## Ni5RuRh4 in C2/m, No. 12
r2SCAN results
nickel 3d occupation number per atom: 8.7
occupied Ni 3d band center relative to the Fermi level: -2.21 eV
ruthenium 4d occupation number per atom: 7.2
occupied Ru 4d band center relative to the Fermi level: -3.13 eV
rhodium 4d occupation number per atom: 8.3
occupied Rh 4d band center relative to the Fermi level: -3.12 eV

## Ti3VFe4 in P4/mmm
MACE-MPA-0 (machine-learned potential) results
minimum optical phonon frequency ω_min at the Γ point (imaginary modes negative): 93.77 cm⁻¹

## Ba2PdS3 (011) in Immm, No. 71, outermost layer half a layer of S, subsurface Ba
r2SCAN+rVV10 results
work function Φ: 3.88 eV

## Gd2CoOsB4 (101) in P21/m, No. 11
r2SCAN results
work function Φ: 2.28 eV

## YbMg2Cu9 in P63/mmc, No. 194
r2SCAN results
ytterbium 5d occupation number per atom: 2.3
occupied Yb 5d band center relative to the Fermi level: -3.59 eV
ytterbium 4f occupation number per atom: 13.7
occupied Yb 4f band center relative to the Fermi level: -0.36 eV
copper 3d occupation number per atom: 9.8
occupied Cu 3d band center relative to the Fermi level: -3.22 eV

## YInGe2 in P4/mmm, No. 123
r2SCAN results
Y-4d N(E_F) per eV per Y atom: 0.40
In-5s N(E_F) per eV per In atom: 0.081
In-5p N(E_F) per eV per In atom: 0.22
Ge-4s N(E_F) per eV per Ge atom: 0.083
Ge-4p N(E_F) per eV per Ge atom: 0.42

## FeIrO4 in I41md, No. 109
r2SCANh results
magnetic moment per atom: 0.00 μB per atom

## Fm-3m NaI(100) on P213 FeSi(100)
r2SCAN+rVV10 with HSE06 band edges results
VBO (NaI − FeSi): -1.77 eV
CBO (NaI − FeSi): 1.24 eV

## RbU(BO3)2 in R-3, No. 148
r2SCAN+U results
magnitude of e²qQ/h at the B site: 2.58 MHz
highest NQR transition frequency for B: 1.29 MHz
electric field gradient V_zz at O: -5.57 ×10²¹ V/m²
EFG asymmetry parameter η at the O site: 0.96
magnitude of e²qQ/h at the O site: 3.45 MHz
highest NQR transition frequency for O: 0.918 MHz

## Ca4MnFe3Si10O30 in P1, No. 1
r2SCAN+U results
calculated minimum vertical gap between the valence and conduction bands: 0.82 eV

## BaAl2SnS6 in C2/c
r2SCAN+rVV10 results
magnitude of e²qQ/h at the Al site: 2.05 MHz
highest NQR transition frequency for Al: 0.579 MHz
electric field gradient V_zz at Sn: 4.46 ×10²¹ V/m²
EFG asymmetry parameter η at the Sn site: 0.73

## melilite-type Ba2ZnGe2OS6
r2SCAN results
average Ba vibrational frequency ω_av: 87 cm⁻¹
average Zn vibrational frequency ω_av: 144 cm⁻¹
average Ge vibrational frequency ω_av: 228 cm⁻¹
average O vibrational frequency ω_av: 404 cm⁻¹
average S vibrational frequency ω_av: 238 cm⁻¹

## SRO in Imma, No. 74
r2SCAN results
magnetic moment per atom: 0.40 μB per atom
lab value: SrRuO3 (orthorhombic distorted perovskite (GdFeO3 type), Pnma): saturation moment per atom = 0.28 μB (high-field magnetization)

## GaSe on PtTe2
r2SCAN+rVV10 with HSE06 band edges results
remark: this method failed a lab check: barrier for holes
VBO (PtTe2 − GaSe): 1.80 eV

## Ta2WAl3 in R-3m, No. 166
PBEsol results
intrinsic resistivity at 300 K: 81.9 μΩ·cm

## zincblende Si0.5Ge0.5, complex of a C-on-Si substitution and a Ga-on-Si substitution, alloy in an ordered configuration
HSE06 results
remark: C_Si–Ga_Si(-1) can rearrange into a lower defect; C_Si(0) can rearrange into a lower defect
E_bind (C_{Si}^× + Ga_{Si}′ ⇌ (C_{Si}-Ga_{Si})′, energy released on pairing): 0.04 eV

## Ba7SiO4(BO3)3Br in P63mc, No. 186
r2SCAN results
r2SCAN-calculated gap in the absence of spin-orbit effects: 4.99 eV

## europium iron arsenide in I4/mmm, No. 139
r2SCAN results
u_rms of Eu along c at 298 K: 0.126 Å
u_rms of Eu perpendicular to c at 298 K: 0.100 Å
u_rms of Fe along c at 298 K: 0.108 Å
u_rms of Fe perpendicular to c at 298 K: 0.091 Å
u_rms of As along c at 298 K: 0.101 Å
u_rms of As perpendicular to c at 298 K: 0.093 Å

## In2Te2Se in I41md, No. 109, hole transport
r2SCAN+SOC results
thermopower at 900 K for a doping level of 1e+18 cm⁻³: 670 uV/K
thermopower at 900 K for a doping level of 1e+19 cm⁻³: 474 uV/K
thermopower at 900 K for a doping level of 1e+20 cm⁻³: 286 uV/K
thermopower at 900 K for a doping level of 1e+21 cm⁻³: 119 uV/K

## Hf4In2CN in P-3m1, No. 164
r2SCAN results
ρλ product along the least favorable axis: 30.2 ×10⁻¹⁶ Ω m²

## Y2Pd2Cu in C2/m, No. 12
r2SCAN results
absorptive part of the interband relative permittivity at 3 eV: 11
absorptive part of the interband relative permittivity at 5 eV: 6.6

## lanthanum cobalt manganite in C2/m, No. 12
r2SCAN+U results
Curie temperature: 289 K
mean-field estimate of the ordering temperature: 404 K
Curie–Weiss temperature: 403 K
spin wave (SW) bandwidth W_SW: 140 meV
spin wave stiffness D: 169 meV Å²
exchange stiffness A: 3.5 pJ/m
lab value: La2CoMnO6 (double perovskite, P21/c): Curie temperature = 230 K

## InGaO3 in C2/c, No. 15
r2SCAN results
volume: 12.4 Å³ per atom
lab value: InGaO3 (P63/mmc): volume = 11.42 Å³/atom (diffraction)

## Sr3Rh2P in R-3c
r2SCAN results
formation energy: -0.66 eV atom⁻¹

## SrAgSb in P-62m, No. 189
r2SCAN+rVV10 results
absorptive part of the interband relative permittivity at 3 eV: 17
absorptive part of the interband relative permittivity at 5 eV: 5.5

## Mg2ZnSe2S in Cmc21, No. 36
r2SCAN results
ρ_calc: 3.54 g cm⁻³
formation energy ΔE_cp relative to the most competing phases: 29 meV/atom
cohesive energy: 3.45 eV atom⁻¹

## SrMnF6 (11-20) in R-3m, No. 166, 3.6 Å thick layer
HSE06 results
specific surface energy: 0.20 J/m^2

## CuAgSb in I4/mmm, No. 139
r2SCAN results
electric field gradient V_zz at Cu: -1.92 ×10²¹ V/m²
EFG asymmetry parameter η at the Cu site: 0.75
magnitude of e²qQ/h at the Cu site: 10.2 MHz
highest NQR transition frequency for Cu: 5.56 MHz
electric field gradient V_zz at Ag: -1.27 ×10²¹ V/m²
EFG asymmetry parameter η at the Ag site: 0.00

## CsCl-type LaHg (110) in Pm-3m, No. 221, outermost layer LaHg, subsurface LaHg
r2SCAN results
directionally averaged tensile surface stress: 1.5 N/m

## red lead (100) in P42/mbc, No. 135, outermost layer Pb (out of PbO2), subsurface 2 O (out of PbO2) and Pb
r2SCAN results
directionally averaged tensile surface stress: 0.0 N/m

## cobalt(II) iodate in P21, No. 4
r2SCAN results
average on-site IFC (Co): 162 N/m
average on-site IFC (I): 580 N/m
average on-site IFC (O): 205 N/m

## SrCeN2 in R-3m, No. 166
r2SCAN results
highest phonon frequency ω_max: 514 cm⁻¹
highest zone-center longitudinal optical phonon frequency: 509 cm⁻¹
DOS-weighted average phonon frequency ω_av: 228 cm⁻¹
Θ_D from the first moment of the phonon DOS: 437 K
largest gap in the vibrational density of states (VDOS): 0 cm⁻¹
energy of zero-point lattice vibrations: 42.4 meV/atom